Calculated properties

Experiment gives GaP0.5As0.5 (alloy, F-43m) a linear thermal expansion coefficient of 5.91 10⁻⁶/K (lattice constant measurements).
Q: What does PET-OMAD-S (machine-learned potential) give for CuAu-ordered Ga2PAs (P-4m2)?
A: The frequency of the lowest Γ-point optical mode (negative values denote imaginary frequencies) is 83.08 cm-1, the mean linear expansion coefficient α at 300 K is 4.681 ppm/K, the linear thermal expansivity normal to the c-axis at 300 K is 8.107 ppm/K, the linear expansion coefficient α∥c at 300 K is -2.171 ppm/K, the mean Gruneisen parameter ⟨γ⟩ (300 K) is 0.568 and the Cp at 300 K is 90.92 J/(mol K).

Task: estimate the PBEsol result for LiS2Y (R-3m, No. 166).
Answer: frequency of the lowest Γ-point optical mode (negative values denote imaginary frequencies) 165.2 cm-1, mean linear expansion coefficient α at 300 K 20.54 ppm/K, linear thermal expansivity normal to the c-axis at 300 K 16.08 ppm/K, linear expansion coefficient α∥c at 300 K 29.47 ppm/K, mean Gruneisen parameter ⟨γ⟩ (300 K) 1.623 and Cp at 300 K 94.40 J/(mol K)

Q: What does PET-OMAD-S (machine-learned potential) give for GaAlN2 (R3m)?
A: The frequency of the lowest Γ-point optical mode (negative values denote imaginary frequencies) is 173.9 cm-1, the mean linear expansion coefficient α at 300 K is 3.699 ppm/K, the linear thermal expansivity normal to the c-axis at 300 K is 3.722 ppm/K, the linear expansion coefficient α∥c at 300 K is 3.653 ppm/K, the mean Gruneisen parameter ⟨γ⟩ (300 K) is 0.825 and the Cp at 300 K is 66.80 J/(mol K).

In the lab, CaMgSi2O6 (C2/c) shows a linear thermal expansion coefficient of 11.1 10⁻⁶/K (single crystal, 297 to 1273 K, high-temperature single-crystal X-ray diffraction) and a linear thermal expansion coefficient of 6.46 10⁻⁶/K (single crystal, along c, 297 to 1273 K, high-temperature single-crystal X-ray diffraction). In the lab, CaMgSi2O6 (C2/c) shows a heat capacity of 165.9 J/(mol K) (295.98 K). In the lab, CaMgSi2O6 (diopside, C2/c) shows a Grüneisen parameter of 0.898 (298 K, from measured expansion, bulk modulus and heat capacity).
Q: What does PET-OMAD-S (machine-learned potential) give for calcium magnesium metasilicate (CaMgSi2O6) (R-3, No. 148)?
A: The frequency of the lowest Γ-point optical mode (negative values denote imaginary frequencies) is 174.3 cm-1, the mean linear expansion coefficient α at 300 K is 12.27 ppm/K, the linear thermal expansivity normal to the c-axis at 300 K is 8.586 ppm/K, the linear expansion coefficient α∥c at 300 K is 19.65 ppm/K, the mean Gruneisen parameter ⟨γ⟩ (300 K) is 2.012 and the Cp at 300 K is 168.7 J/(mol K).

Q: What does PBEsol give for Al2CuRh (P4/mmm, No. 123)?
A: The frequency of the lowest Γ-point optical mode (negative values denote imaginary frequencies) is 134.7 cm-1, the mean linear expansion coefficient α at 300 K is 12.38 ppm/K, the mean Gruneisen parameter ⟨γ⟩ (300 K) is 2.126, the Cp at 300 K is 93.44 J/(mol K) and the S at 298.15 K is 113.20 J/(mol K).

Q: What does PBEsol give for D022 Ni3V?
A: The frequency of the lowest Γ-point optical mode (negative values denote imaginary frequencies) is 214.0 cm-1, the mean linear expansion coefficient α at 300 K is 9.539 ppm/K, the linear thermal expansivity normal to the c-axis at 300 K is 8.054 ppm/K, the linear expansion coefficient α∥c at 300 K is 12.51 ppm/K, the mean Gruneisen parameter ⟨γ⟩ (300 K) is 1.923 and the Cp at 300 K is 94.60 J/(mol K).

Q: What does PBEsol give for antifluorite diberyllium boride (Be2B)?
A: The frequency of the lowest Γ-point optical mode (negative values denote imaginary frequencies) is 500.3 cm-1, the mean linear expansion coefficient α at 300 K is 8.009 ppm/K, the mean Gruneisen parameter ⟨γ⟩ (300 K) is 1.103, the Cp at 300 K is 46.47 J/(mol K) and the S at 298.15 K is 26.475 J/(mol K).

Q: What does PBEsol give for MoRu (P-6m2, No. 187)?
A: The frequency of the lowest Γ-point optical mode (negative values denote imaginary frequencies) is 139.9 cm-1, the mean linear expansion coefficient α at 300 K is 7.164 ppm/K, the linear thermal expansivity normal to the c-axis at 300 K is 7.963 ppm/K, the linear expansion coefficient α∥c at 300 K is 5.566 ppm/K, the mean Gruneisen parameter ⟨γ⟩ (300 K) is 2.332 and the Cp at 300 K is 49.06 J/(mol K).

Q: What does PET-OMAD-S (machine-learned potential) give for half-Heusler HfPtGe (F-43m)?
A: The frequency of the lowest Γ-point optical mode (negative values denote imaginary frequencies) is 169.4 cm-1, the mean linear expansion coefficient α at 300 K is 6.857 ppm/K, the mean Gruneisen parameter ⟨γ⟩ (300 K) is 1.542, the Cp at 300 K is 72.24 J/(mol K) and the S at 298.15 K is 108.15 J/(mol K).

Measurements on Li3N (C32, P6/mmm) find a heat capacity of 77.74 J/(mol K) (298 K).
Task: estimate the PET-OMAD-S (machine-learned potential) result for β-Li3N (P63/mmc).
Answer: frequency of the lowest Γ-point optical mode (negative values denote imaginary frequencies) 238.1 cm-1, mean linear expansion coefficient α at 300 K 24.45 ppm/K, linear thermal expansivity normal to the c-axis at 300 K 25.61 ppm/K, linear expansion coefficient α∥c at 300 K 22.11 ppm/K, mean Gruneisen parameter ⟨γ⟩ (300 K) 1.460 and Cp at 300 K 73.68 J/(mol K)

Q: What does PBEsol give for MgCdS2 (P3m1)?
A: The frequency of the lowest Γ-point optical mode (negative values denote imaginary frequencies) is 36.70 cm-1, the mean linear expansion coefficient α at 300 K is 3.767 ppm/K, the linear thermal expansivity normal to the c-axis at 300 K is 4.583 ppm/K, the linear expansion coefficient α∥c at 300 K is 2.134 ppm/K, the mean Gruneisen parameter ⟨γ⟩ (300 K) is 0.425 and the Cp at 300 K is 90.40 J/(mol K).

Task: estimate the PBEsol result for C15 Mo2Zr (Fd-3m, No. 227).
Answer: frequency of the lowest Γ-point optical mode (negative values denote imaginary frequencies) 170.4 cm-1, mean linear expansion coefficient α at 300 K 5.025 ppm/K, mean Gruneisen parameter ⟨γ⟩ (300 K) 1.379, Cp at 300 K 71.88 J/(mol K) and S at 298.15 K 93.75 J/(mol K)

When Ge (Fd-3m) is measured, the Grüneisen parameter is 0.785 (295 K, from compiled thermal expansion) and the heat capacity is 23.2 J/(mol K) (historical 1886 measurement). When Ge (cubic, Fd-3m) is measured, the linear thermal expansion coefficient is 5.9 10⁻⁶/K (298 K). When Ge (diamond cubic, Fd-3m) is measured, the linear thermal expansion coefficient is 5.7 10⁻⁶/K (298 K). When Ge (diamond, Fd-3m) is measured, the linear thermal expansion coefficient is 6 10⁻⁶/K (298 K).
Task: estimate the PET-OMAD-S (machine-learned potential) result for 4H-germanium (Ge) (started as P63/mmc).
Answer: frequency of the lowest Γ-point optical mode (negative values denote imaginary frequencies) 48.00 cm-1, mean linear expansion coefficient α at 300 K 10.04 ppm/K, linear thermal expansivity normal to the c-axis at 300 K 8.138 ppm/K, linear expansion coefficient α∥c at 300 K 13.85 ppm/K, mean Gruneisen parameter ⟨γ⟩ (300 K) 1.115 and Cp at 300 K 23.42 J/(mol K)

Q: What does PBEsol give for IrRu (P4/mmm, No. 123)?
A: The frequency of the lowest Γ-point optical mode (negative values denote imaginary frequencies) is 158.1 cm-1, the mean linear expansion coefficient α at 300 K is 6.439 ppm/K, the linear thermal expansivity normal to the c-axis at 300 K is 6.201 ppm/K, the linear expansion coefficient α∥c at 300 K is 6.915 ppm/K, the mean Gruneisen parameter ⟨γ⟩ (300 K) is 2.445 and the Cp at 300 K is 49.14 J/(mol K).

Q: What does PBEsol give for BeSe3Zn2 (I-4m2, No. 119)?
A: The frequency of the lowest Γ-point optical mode (negative values denote imaginary frequencies) is 64.84 cm-1, the mean linear expansion coefficient α at 300 K is 7.346 ppm/K, the mean Gruneisen parameter ⟨γ⟩ (300 K) is 0.839, the Cp at 300 K is 136.08 J/(mol K) and the S at 298.15 K is 188.40 J/(mol K).

Q: What does PBEsol give for LuTl3 (Pm-3m, No. 221)?
A: The frequency of the lowest Γ-point optical mode (negative values denote imaginary frequencies) is 58.77 cm-1, the mean linear expansion coefficient α at 300 K is 21.74 ppm/K, the mean Gruneisen parameter ⟨γ⟩ (300 K) is 2.215, the Cp at 300 K is 104.56 J/(mol K) and the S at 298.15 K is 221.84 J/(mol K).

Q: What does PET-OMAD-S (machine-learned potential) give for SiTc (P2_13, No. 198)?
A: The frequency of the lowest Γ-point optical mode (negative values denote imaginary frequencies) is 126.5 cm-1, the mean linear expansion coefficient α at 300 K is 7.024 ppm/K, the mean Gruneisen parameter ⟨γ⟩ (300 K) is 1.762, the Cp at 300 K is 44.10 J/(mol K) and the S at 298.15 K is 47.94 J/(mol K).

Task: estimate the PET-OMAD-S (machine-learned potential) result for GaIn2P3 (I-4m2, No. 119).
Answer: frequency of the lowest Γ-point optical mode (negative values denote imaginary frequencies) 63.15 cm-1, mean linear expansion coefficient α at 300 K 4.121 ppm/K, mean Gruneisen parameter ⟨γ⟩ (300 K) 0.541, Cp at 300 K 135.00 J/(mol K) and S at 298.15 K 184.74 J/(mol K)

Task: estimate the PET-OMAD-S (machine-learned potential) result for AlGa2N3 (P3m1, No. 156).
Answer: frequency of the lowest Γ-point optical mode (negative values denote imaginary frequencies) 118.6 cm-1, mean linear expansion coefficient α at 300 K 3.681 ppm/K, linear thermal expansivity normal to the c-axis at 300 K 3.735 ppm/K, linear expansion coefficient α∥c at 300 K 3.574 ppm/K, mean Gruneisen parameter ⟨γ⟩ (300 K) 0.799 and Cp at 300 K 102.90 J/(mol K)

Q: What does PBEsol give for AuCuAl2 (P2/m)?
A: The frequency of the lowest Γ-point optical mode (negative values denote imaginary frequencies) is 93.17 cm-1, the mean linear expansion coefficient α at 300 K is 18.25 ppm/K, the mean Gruneisen parameter ⟨γ⟩ (300 K) is 2.416, the Cp at 300 K is 97.92 J/(mol K) and the S at 298.15 K is 140.40 J/(mol K).

Q: What does PBEsol give for IrSn2 (Fm-3m)?
A: The frequency of the lowest Γ-point optical mode (negative values denote imaginary frequencies) is 145.2 cm-1, the mean linear expansion coefficient α at 300 K is 9.868 ppm/K, the mean Gruneisen parameter ⟨γ⟩ (300 K) is 2.002, the Cp at 300 K is 74.70 J/(mol K) and the S at 298.15 K is 121.17 J/(mol K).

Experiment gives ZrO2 (P21/c) a linear thermal expansion coefficient of 8 10⁻⁶/K (monoclinic, approximate), a heat capacity of 55.5 J/(mol K) (298 K, unstabilized) and a standard entropy of 12.03 cal/(mol K) (α, 298 K).
Task: estimate the PET-OMAD-S (machine-learned potential) result for monoclinic ZrO2 (P21/c).
Answer: frequency of the lowest Γ-point optical mode (negative values denote imaginary frequencies) 96.41 cm-1, mean linear expansion coefficient α at 300 K 5.266 ppm/K, mean Gruneisen parameter ⟨γ⟩ (300 K) 0.768, Cp at 300 K 57.27 J/(mol K) and S at 298.15 K 51.30 J/(mol K)

When PbTiO3 (P4mm) is measured, the linear thermal expansion coefficient is -6.63 10⁻⁶/K (298 to 763 K, mean coefficient of the unit-cell volume), the heat capacity is 104.4 J/(mol K) (macedonite, 298.15 K) and the standard entropy is 26.75 cal/(mol K) (distorted CaTiO3 type, 298 K).
Q: What does PBEsol give for macedonite (PTO) (PbTiO3)?
A: The frequency of the lowest Γ-point optical mode (negative values denote imaginary frequencies) is 89.34 cm-1, the mean linear expansion coefficient α at 300 K is 0.260 ppm/K, the mean Gruneisen parameter ⟨γ⟩ (300 K) is 0.013, the Cp at 300 K is 101.80 J/(mol K) and the S at 298.15 K is 124.15 J/(mol K).

Task: estimate the PET-OMAD-S (machine-learned potential) result for ordered GaSb0.25As0.75 (P-43m, No. 215).
Answer: frequency of the lowest Γ-point optical mode (negative values denote imaginary frequencies) 68.75 cm-1, mean linear expansion coefficient α at 300 K 6.665 ppm/K, mean Gruneisen parameter ⟨γ⟩ (300 K) 0.740, Cp at 300 K 47.14 J/(mol K) and S at 298.15 K 69.58 J/(mol K)